Computed values

Crystal & Symmetry & Functional & Remark & Result & experiment \\
\hline
a-TaGaNbOx (Ta:Ga:Nb = 52:35:13) & - & r2SCAN+rVV10 & a learned potential made the glass; this method failed its lab check; its conductivities tend to be low & Allen–Feldman κ at 100 K 0.372 W m⁻¹ K⁻¹; Allen–Feldman κ at 150 K 0.494 W m⁻¹ K⁻¹; Allen–Feldman κ at 200 K 0.578 W m⁻¹ K⁻¹; Allen–Feldman κ at 250 K 0.640 W m⁻¹ K⁻¹; Allen–Feldman κ at 400 K 0.748 W m⁻¹ K⁻¹; Allen–Feldman κ at 500 K 0.784 W m⁻¹ K⁻¹ & - \\
HgAs2 & No. 12 & r2SCAN+D4 & - & surface energy weighted by Wulff facet area fractions 0.39 J/m2; area fraction of the dominant facet family in the Wulff shape 51 %; flatness of the equilibrium crystal shape 2.03; elongation of the crystal's equilibrium form 1.26; equilibrium morphology sphericity 0.77; energy of formation for a particle 5 nanometres in size 0.099 eV/atom & - \\
C30H22Co2N4O10 & P-1 & r2SCAN+rVV10 & - & stiffness matrix element C24 -2.9 GPa; stiffness matrix element C25 7.3 GPa; stiffness matrix element C26 -9.2 GPa; stiffness matrix element C34 -10.9 GPa; stiffness matrix element C35 27.5 GPa; stiffness matrix element C36 -26.5 GPa & - \\
orthorhombic perovskite SrHfO3 & No. 62 & HSE06 & - & theoretical E_g^dir 5.87 eV; theoretical SOC-corrected band gap 5.76 eV & SrHfO3 (Pnma): band gap = 6.1 eV (film, spectroscopic ellipsometry) \\